Cu2CrTi3(PO4)6 (R3) was studied in HSE, where its theoretical band gap equals 0.00 eV.
Within r²SCAN, BaCu2Ge2 (P4/nmm) is found to have a theoretical band gap of 0.00 eV.
Within HSE, LaCu2Au (P4/mmm) is found to have a theoretical band gap of 0.00 eV.
V2FeRuSb2 (Pm) was studied in HSE, where its theoretical band gap equals 0.00 eV.
Y3Mg4 (P63/m) was studied in r²SCAN, where its theoretical band gap equals 0.00 eV.
Mn2Co3Al (Cmmm) ((100) in-plane biaxial strain of +2.25%) was studied in HSE, where its theoretical band gap equals 0.00 eV.
MoCu (P4/mmm) was studied in HSE, where its theoretical band gap equals 0.00 eV.
Y2Zn3Sn (Pmm2) was studied in r²SCAN, where its theoretical band gap equals 0.00 eV.
BaAsS3 (Pna21) was studied in HSE, where its theoretical band gap equals 0.00 eV.
Within MGGAC, BaPt2P (I41/amd) is found to have a theoretical band gap of 0.00 eV.
lithium gallium sulfide (LiGaS2) (I-42d) was studied in HSE, where its theoretical band gap equals 4.25 eV. As measured, LiGaS2 (Pna21) has an optical gap of 4.02 eV (at 80 K, from a Tauc plot of absorption, on a single crystal).
Within TPSS, ZrRu3N4 (Cmmm) (pressure: 12 GPa) is found to have a theoretical band gap of 0.00 eV.
C18H16S2 (P21/c) (pressure: 3 GPa) was studied in HSE06+D3(BJ) (remark: doubtful: the cell isn't fully relaxed), where its theoretical band gap equals 3.22 eV.
Within r²SCAN+rVV10, Cu7S (P4/nmm) is found to have a theoretical band gap of 0.00 eV.
Within r²SCAN, SrGaSnH (P3m1) is found to have a theoretical band gap of 0.76 eV.
Within r²SCAN, cubic KTO is found to have a theoretical band gap of 2.62 eV. When it is measured, the band gap is 3.5 eV (perovskite, approximate).